When neptunium monosulfide (NpS) [Pm$\bar{3}$m] is calculated with PBEsol, the net magnetization is 2.25 μB per atom.

When K$_{3}$Sn$_{5}$Cl$_{3}$F$_{10}$ [Cmcm] is calculated with r²SCAN+rVV10, the average K Bader charge is 0.89 e, the average Sn Bader charge is 1.52 e, the average Cl Bader charge is -0.76 e and the average F Bader charge is -0.80 e.

We ran r2SCAN on Ti$_{2}$MnPt [Fm$\bar{3}$m] and found that its optical absorption per unit volume of a small spherical particle in water between 400 and 700 nm is 18 μm²/μm³ and its optical absorption per unit volume of a small spherical particle in water between 700 and 1350 nm is 4.7 μm²/μm³.

When S incorporated on the N sublattice in Sr$_{3}$BN$_{3}$ [P4/mmm] (Wyckoff 1c, x = 0.5, y = 0.5, z = 0, in the chemical potential limit that most favors the defect) is calculated with r²SCAN with HSE06 band edges (remark: further charges may be stable), the charge-state 0 formation energy (E$_{F}$ at the VB maximum) is 1.44 eV.

We ran r²SCAN+U on LiCrVO$_{4}$ [Imma] and found that its ΔE to next VB (same spin) is 0.01 eV.

We ran r2SCAN on Zr$_{2}$PtGa$_{8}$ [P4/mmm] and found that its optical absorption per unit volume of a small spherical particle in water between 400 and 700 nm is 14 μm²/μm³ and its optical absorption per unit volume of a small spherical particle in water between 700 and 1350 nm is 3.9 μm²/μm³.

We ran DD-RSH-CAM on a vacancy on the Rb sublattice in RbZn$_{4}$(BO$_{3}$)$_{3}$ [P2/c] (remark: further charges may be stable) and found that its acceptor level (−/0) above E$_{v}$ is 2.42 eV and its acceptor level (−/0) below E$_{c}$ is 4.88 eV.

When Ag3MnCl2F6 [C2/m] is calculated with HSE06, the calculated minimum vertical gap between the valence and conduction bands is 0.05 eV.

We ran r2SCAN on Cu$_{6}$InAl$_{6}$ [Immm] and found that its density of electronic states at ε$_{F}$ is 0.35 per eV per atom.

We ran r²SCAN+rVV10 shifted to the HSE06 gap on the silver aluminum chloride Ag5AlCl8 [I-4m2, tetragonal] and found that its RI (long-wavelength limit) is 1.78, its optical dielectric constant is 3.17, its refractive index at a wavelength of 589 nm is 1.82, its long-wavelength birefringence is 0.007, its birefringence at a wavelength of 589 nm is 0.015 and its V$_{d}$ is 25.

When Sn$_{3}$O$_{4}$F$_{4}$ [Pbcn] is calculated with r²SCAN+rVV10, the mean atomic volume is 12.4 A^3/atom.

When aluminium orthovanadate (AlVO$_{4}$) [C222$_{1}$] is calculated with HSE06, the optical dielectric constant is 2.37, the refractive index (RI) is 1.54, the birefringence Δn is 0.000, the below-gap reflectance is 0.045 and the electronic polarizability volume is 9.33 Å³ per formula unit.

We ran r2SCAN on ZnBeF4 [I-4] and found that its calculated minimum vertical gap between the valence and conduction bands is 6.49 eV.

We ran r2SCAN on CaMg$_{15}$Si$_{8}$ [R3m] and found that its net magnetization is 0.00 μB per atom.

We ran HSE06 + SOC on p-type carriers in Na$_{5}$NpO$_{6}$ [C2/m] (remark: The holes are so heavy that they may hop rather than move in bands, which the calculation assumes) and found that its Seebeck coefficient (1e+18 cm⁻³ doping, 900 K) is 872 μV/K, its Seebeck coefficient (1e+19 cm⁻³ doping, 900 K) is 673 μV/K, its Seebeck coefficient (1e+20 cm⁻³ doping, 900 K) is 475 μV/K and its Seebeck coefficient (1e+21 cm⁻³ doping, 900 K) is 275 μV/K.

When YMgCo$_{2}$Ge$_{2}$ [P$\bar{3}$m1] is calculated with r2SCAN, the optical reflectivity R at 450 nm is 36 %, the optical reflectivity R at 550 nm is 42 %, the optical reflectivity R at 633 nm is 48 % and the optical reflectivity R at 650 nm is 49 %.

We ran r2SCAN on Nb$_{3}$ZnPt$_{4}$ [I4/mmm] and found that its DOS within ~0.4 eV of E$_{F}$ is 0.636 states/eV per atom, its largest normal-mode wavenumber at the simulation cell's Brillouin-zone center is 238.0 cm^-1 and its excess enthalpy over a mechanical mixture of P4/mmm NbPt and P4/mmm ZnPt is 130.0 meV per atom.

When Nb$_{3}$Rh$_{2}$Pt$_{3}$ [Pmmm] is calculated with r2SCAN, the EFG tensor eigenvalue V$_{zz}$ for Rh is -3.04 ×10²¹ V/m² and the EFG asymmetry parameter η at the Rh site is 0.90.

When aluminium orthophosphate (AlPO$_{4}$) [I$\bar{4}$] is calculated with r²SCAN+rVV10, the mean atomic volume is 18.6 A^3/atom. Experimentally, AlPO4 (P3121) has a volume of 12.89 Å³/atom (diffraction).

We ran PET-OMat-S (machine-learned potential) on Ti$_{2}$RhNi [P4/mmm] and found that its mean atomic volume is 14.3 A^3/atom.

When P21/c Ba3As14(010) on R-3m CdCN2(01-12) is calculated with r²SCAN+rVV10 with HSE06 band edges, the VBO (Ba$_{3}$As$_{14}$ − CdCN$_{2}$) is 0.74 eV and the CBO (Ba$_{3}$As$_{14}$ − CdCN$_{2}$) is -1.10 eV.

We ran r2SCAN on Hf$_{2}$Ni$_{3}$Zn$_{2}$ [R$\bar{3}$m] and found that its CIELAB lightness L* is 76, its color coordinate a* is 4, its yellowness (b*) is 5 and its C*$_{ab}$ is 6.

We ran r2SCAN on Pt$_{5}$In$_{2}$ [Cccm] and found that its incompressibility is 188 GPa.

When Ba$_{3}$ScBi$_{3}$(100) surface [P2$_{1}$/c] (top layer BaBi, then Ba, from the bulk band edges) is calculated with r²SCAN+rVV10, the surface EA is 2.55 eV.